- Ho1 Na2 O8 P1 W1 (Ibca, No. 73): r2SCAN meta-GGA nearest neighbours (P–O) 1.53 Å, nearest neighbours (W–O) 1.77 Å, nearest neighbours (Ho–O) 2.26 Å, nearest neighbours (Na–O) 2.27 Å
- chalcopyrite AgAlSe2: DFT-LDA volume 23.4 Å³/atom; vs experimental value: volume = 23.83 Å³/atom (diffraction)
- Mn2FeReO6 (R3): r²SCAN+U shear modulus 58 GPa, Young's modulus 155 GPa
- Mg1 Pd4 (P2_13, No. 198), (201) surface: r2SCAN meta-GGA surface energy 1.51 J/m2
- Ba2PCl (10-14) with a NbO (100) overlayer: r²SCAN+rVV10 with HSE06 band edges (remark: this method failed a lab check: a barrier's change between two metals on one substrate) electron barrier 0.09 eV, hole barrier 1.72 eV
- MgMn2Pd5 (I4/mmm): r2SCAN meta-GGA elastic constant (C11) 196 GPa, elastic constant (C12) 90.2 GPa, elastic constant (C13) 129 GPa, elastic constant (C33) 174 GPa, elastic constant (C44) 84.0 GPa, elastic constant (C66) 61.9 GPa
- Ag2 Al1 Mn1 Te4 (I-4, No. 82): r²SCAN+rVV10 volume 30.3 Å³/atom
- Ba1 O5 Ti2 (Pnma, No. 62), Vac_Ba^{×} defect, at the Ba-rich extreme: r2SCAN meta-GGA formation energy 10.37 eV